| Crystal | Symmetry | Case | experimental value | Theory | Remark | Result |
|---|---|---|---|---|---|---|
| Sc5Si3 | P6_3/mcm | (10-11) slab, terminated by 2 Sc, with Si beneath and, on the other side, Si-terminated, with Sc beneath | - | DFT (r2SCAN) | - | mean surface energy 1.67 J/m²; mean tensile surface stress averaged over directions 0.8 N/m |
| Sn4NiCo2 | R-3m | - | - | hybrid DFT (HSE06) | without LO-TO splitting | highest zone-center phonon 232 cm-1 |
| CaBr2·2H2O | C2/m | - | - | r²SCAN+rVV10 | - | hole mass (at 13° from a) 0.55 m_e; hole mass (at 13° from the normal to the ab plane) 2.8 m_e |
| CaBi2S4 | Cmcm | - | - | r²SCAN+rVV10 | - | bulk modulus 65 GPa |
| LuLiSTe | P3m1 | - | - | DFT (r2SCAN) | without LO-TO splitting | highest zone-center phonon 384 cm-1 |
| Fe2CaCl6 | C2/m | - | - | r²SCAN+U+rVV10 | - | energy above hull 29 meV/atom; density 2.85 g/cm³ |
| Fr2LiIrC6N6 | Fm-3m | - | - | hybrid DFT (HSE06) | - | calculated least direct gap 6.81 eV; calculated band gap with spin-orbit coupling 6.18 eV; calculated least direct gap with spin-orbit coupling 6.54 eV |
| vacancy-ordered double perovskite Rb2TeCl6 | Fm-3m | - | volume = 29.66 Å³/atom (diffraction) | DFT (r2SCAN) | - | volume 30.2 Å³/atom |
| EuSc(BO3)2 | R-3 | - | - | DFT (r2SCAN) | - | electron density of states mass 6.1 m_e; effective density of conduction states at 300 K 3.8e+20 per cm³; distance to the next conduction band of its spin 4.37 eV; distance to the conduction bottom of the other spin 3.89 eV; hole mass 2.5 m_e; hole density of states mass 1.9 m_e |
| Ru2WMg | Fm-3m | 99Ru Mössbauer spectrum | - | DFT (r2SCAN) | - | isomer shift against Ru metal (Ru) -0.14 mm/s; quadrupole coupling (Ru) 0.00 mm/s |
| 1L-BiOI/1L-InSe | - | - | - | r²SCAN+rVV10 | - | binding energy 11.3 meV/Å²; spacing 3.64 Å |
| FeTeCl7 | P1 | - | - | r²SCAN+U+rVV10 | - | electrons per atom (filled shells, Fe 3d) 5.8; band centre from the valence band top (filled shells, Fe 3d) -5.22 eV; electrons per atom (filled shells, Te 5s) 1.9; band centre from the valence band top (filled shells, Te 5s) -10.73 eV; electrons per atom (filled shells, Te 5p) 2.6; electrons per atom (filled shells, Cl 3p) 5.4 |
| Hf2NiPdCu2In2 | P-4m2 | - | - | DFT (r2SCAN) | - | volume 16.2 Å³/atom |
| RuMnHf2 | P4/mmm | 99Ru Mössbauer spectrum | - | DFT (r2SCAN) | - | isomer shift against Ru metal (Ru) -0.03 mm/s; quadrupole coupling (Ru) 0.09 mm/s; field gradient Vzz (Ru) 1.14 ×10²¹ V/m²; field gradient's asymmetry (Ru) 0.00 |
| PdV2 | Fd-3m | - | - | WC | doubtful: it includes the strain energy of another functional's geometry | energy relative to the P4/nmm structure 100.4 meV/atom |
| GaSiAsTe | P3m1 | - | - | r²SCAN+rVV10 and r²SCAN | signs depend on the cell's orientation | piezoelectric stress coefficient (e15) 0.07 C/m²; piezoelectric stress coefficient (e22) -0.08 C/m²; piezoelectric stress coefficient (e31) 0.09 C/m²; piezoelectric stress coefficient (e33) 0.05 C/m² |